| compound | symmetry | observed | method | result |
|---|---|---|---|---|
| MgZn2N2 | C2/c | - | r²SCAN | density ρ 5.32 g/cm3; cohesive energy (E_coh) 3.14 eV atom⁻¹ |
| Lu2Si2O7 | C2/m | density 6.23 g/cm³ (thortveitite type, monoclinic), a = 6.762, b = 8.835, c = 4.711 Å (293 K, X-ray diffraction, on the paper's own axes) | PBEsol | density ρ 6.226 g/cm3; mean nearest-neighbour (NN) spacing 1.739 Å; a-axis length 6.746 Å; lattice parameter b 8.836 Å; cell length c 4.741 Å; ∠(a, c) of the conventional cell 102.0 deg |
| stannite Cu2CdSnSe4 | - | density 5.77 g/cm³ (tetragonal, calculated from lattice parameters, X-ray) | r2SCAN+rVV10 | density ρ 5.79 g/cm3; formation energy ΔE_cp relative to the most competing phases 9 meV per atom; cohesive energy (E_coh) 3.42 eV atom⁻¹ |
| geversite (PtSb2) | - | density 10.91 g/cm³ (geversite, from X-ray cell) | PBE | density ρ 10.35 g/cm3; formation energy ΔE_cp relative to the most competing phases -143 meV per atom; cohesive energy (E_coh) 4.11 eV atom⁻¹; density of states at the Fermi energy 0.13 per eV per atom |
| NaCrBr3 | Pnma | - | r2SCAN+rVV10 | density ρ 4.18 g/cm3; formation energy ΔE_cp relative to the most competing phases 33 meV per atom; cohesive energy (E_coh) 3.14 eV atom⁻¹ |
| V7O3 | C2/m | - | r²SCAN | density ρ 6.09 g/cm3; formation energy ΔE_cp relative to the most competing phases -21 meV per atom; cohesive energy (E_coh) 5.51 eV atom⁻¹; density of states at the Fermi energy 0.24 per eV per atom |
| Cs2ThI6 | Fm-3m | - | r2SCAN+rVV10 | density ρ 4.91 g/cm3; formation energy ΔE_cp relative to the most competing phases -60 meV per atom; cohesive energy (E_coh) 3.49 eV atom⁻¹ |
| BaSbO2(OH)3 | P-1 | - | r2SCAN+rVV10 | density ρ 5.19 g/cm3; cohesive energy (E_coh) 4.41 eV atom⁻¹ |
| KBiFeSbO6 | R3 | - | r²SCAN | density ρ 6.86 g/cm3; cohesive energy (E_coh) 4.31 eV atom⁻¹ |
| ordered Zr0.25Ti0.75Ni3 | P63/mmc | - | r²SCAN | density ρ 8.30 g/cm3; formation energy ΔE_cp relative to the most competing phases 10 meV per atom; cohesive energy (E_coh) 5.17 eV atom⁻¹; density of states at the Fermi energy 0.16 per eV per atom |
| V2O5 | I213 | V2O5 (Pmmn): cohesive energy 5.68 eV per atom (atomization enthalpy at 298 K, from measured heats, thermochemical cycle); V2O5 (orthorhombic, Pmmn): density 3.36 g/cm³ | r²SCAN | density ρ 1.52 g/cm3; formation energy ΔE_cp relative to the most competing phases 72 meV per atom; cohesive energy (E_coh) 5.77 eV atom⁻¹ |
| ZrTa3N2 | Pc | - | r²SCAN | density ρ 13.24 g/cm3; formation energy ΔE_cp relative to the most competing phases 50 meV per atom; cohesive energy (E_coh) 7.64 eV atom⁻¹; density of states at the Fermi energy 0.31 per eV per atom |
| BiIn3O6 | R3 | - | PBE | density ρ 7.684 g/cm3; mean nearest-neighbour (NN) spacing 2.181 Å; a-axis length 5.703 Å; cell length c 14.95 Å; average nearest-neighbor distance at the 6-coordinate In site 2.227 Å |
| NaMn2Pd4O12 | P2/m | - | r2SCAN+U | density ρ 4.73 g/cm3; formation energy ΔE_cp relative to the most competing phases 49 meV per atom |
| Ba4Mn3SiO12 | R-3m | - | r²SCAN | density ρ 6.25 g/cm3; formation energy ΔE_cp relative to the most competing phases 73 meV per atom; cohesive energy (E_coh) 5.53 eV atom⁻¹ |
| cubic CaZrO3 | - | CaZrO3 (perovskite type, Pnma): density 4.621 g/cm³ (X-ray cell volume) | r²SCAN | density ρ 4.28 g/cm3; formation energy ΔE_cp relative to the most competing phases 198 meV per atom; cohesive energy (E_coh) 6.66 eV atom⁻¹ |
| RbAu3 | P6/mmm | - | r²SCAN | density ρ 9.34 g/cm3; formation energy ΔE_cp relative to the most competing phases 59 meV per atom; cohesive energy (E_coh) 2.95 eV atom⁻¹; density of states at the Fermi energy 0.20 per eV per atom |
| HfTe6Cl6 | Pbcm | - | r2SCAN+rVV10 | density ρ 4.88 g/cm3; formation energy ΔE_cp relative to the most competing phases -7 meV per atom; cohesive energy (E_coh) 3.29 eV atom⁻¹ |
| A15 Mo3Si | Pm-3n | density 8.97 g/cm³ (A15, from lattice constants, X-ray), a = 4.898 Å (A15) | PBEsol | density ρ 9.131 g/cm3; mean nearest-neighbour (NN) spacing 2.503 Å; a-axis length 4.862 Å; average nearest-neighbor distance at the 12-coordinate Si site 2.718 Å |
| KPdH2 | Cmcm | - | r²SCAN | density ρ 3.31 g/cm3; formation energy ΔE_cp relative to the most competing phases 2 meV per atom; cohesive energy (E_coh) 2.71 eV atom⁻¹; density of states at the Fermi energy 0.14 per eV per atom |
| Cs3NiO2(O2)2 | P1 | - | r2SCAN+U | density ρ 3.97 g/cm3; formation energy ΔE_cp relative to the most competing phases 33 meV per atom |
| K3Nb5O10 | Amm2 | - | PBEsol | density ρ 4.95 g/cm3; density of states at the Fermi energy 0.32 per eV per atom |
| Bi2O3 | C2/c | Bi2O3 (P21/c): cohesive energy 1735.6 kJ/mol (298 K, standard enthalpy of atomisation); Bi2O3 (α (bismite), P21/c): density 9.371 g/cm³ (298 K, X-ray density) | PBE | density ρ 8.87 g/cm3; formation energy ΔE_cp relative to the most competing phases 40 meV per atom; cohesive energy (E_coh) 4.04 eV atom⁻¹ |
| LiPdH | P4/mmm | - | r²SCAN | density ρ 6.33 g/cm3; formation energy ΔE_cp relative to the most competing phases -6 meV per atom; cohesive energy (E_coh) 3.09 eV atom⁻¹; density of states at the Fermi energy 0.17 per eV per atom |